Computed values

| Crystal | Symmetry | System | Functional | Remark | Result | lab value |
|---|---|---|---|---|---|---|
| TiRhCoAl | P4mm | - | DFT (r2SCAN) | - | resistivity times mean free path, ρλ (in the basal plane) 10.97 10⁻¹⁶ Ω m²; resistivity times mean free path, ρλ (along c) 43.21 10⁻¹⁶ Ω m² | - |
| MgCdSe2 | P3m1 | - | hybrid DFT (HSE06) | - | calculated band gap 2.40 eV | - |
| NbMo | Pm-3m | - | DFT-LDA | without LO-TO splitting | top optical phonon 259 cm⁻¹ | - |
| ordered In0.5Al0.5P | P3m1 | (0001) plane strained biaxially by +0.8% | PBEsol on HSE06 bands with spin–orbit coupling | - | electron mobility at 300 K (mean over directions) 128.9 cm²/(V s); electron mobility at 300 K (in the strained plane, on average) 137.3 cm²/(V s); electron mobility at 300 K (normal to the strained plane) 112.2 cm²/(V s); hole mobility at 300 K (mean over directions) 135.9 cm²/(V s); hole mobility at 300 K (in the strained plane, on average) 166.2 cm²/(V s); hole mobility at 300 K (normal to the strained plane) 75.32 cm²/(V s) | In0.5Al0.5P (alloy, F-43m): electron mobility 400 cm²/(V s) (1e+17 carriers per cm³, 300 K, n-type, Se-doped) |
| CsRbLiInCl6 | F-43m | - | DFT (PBEsol) | doubtful: the cell and its end members may not have kept one structure | energy of mixing from Rb2LiInCl6 and Cs2LiInCl6 in the Fm-3m structure 0.777 meV/atom | - |
| Co3Be4B3 | P63mc | - | DFT (PBE) | - | volume 8.0 Å³ per atom | - |
| BiSb | I4mm | - | vdW-DF-cx | - | density 8.89 g/cm³; states at Fermi level 0.50 per eV per atom | BiSb (R-3m): density 8.392 g/cm³ (284.15 K, specific gravity of Bi-Sb alloy) |
| MnP-type nickel monosilicide | Pnma | - | DFT (PBEsol) | - | volume 11.8 Å³ per atom | volume 12.15 Å³/atom (diffraction) |
| TiGeO4 | P2/c | - | DFT (r2SCAN) | without LO-TO splitting | top optical phonon 808 cm⁻¹ | - |
| Ca2Fe(CN)6 | P-31m | - | r²SCAN+rVV10 | - | calculated band gap 4.60 eV | - |
| Ba2SeS | R-3m | - | hybrid DFT (HSE06) | - | energy of formation -2.30 eV per atom | - |
| Cs2NiO2 | I4/mmm | - | DFT (r2SCAN) | - | density 4.51 g/cm³; energy above competing phases -52 meV/atom; cohesive energy 3.64 eV/atom | - |
| CaCuHgF7 | R-3 | - | DFT (r2SCAN) | - | largest atomic moment 1.20 μB; magnetisation 0.00 T; lead of parallel spins over the best other order -2 meV per magnetic atom | - |
| galena (lead sulfide) | - | (111) plane strained biaxially by +1.5% | DFT (r2SCAN) | - | volume 27.0 Å³ per atom | unstrained PbS (Fm-3m): volume 25.86 Å³/atom (120 K, diffraction) |
| Ba2ZrTiO6 | Pmm2 | - | DFT (PBEsol) | - | energy of formation -3.29 eV per atom | - |
| RbKBe2As2 | P-3m1 | - | hybrid DFT (HSE06) | - | calculated least direct gap 1.64 eV | - |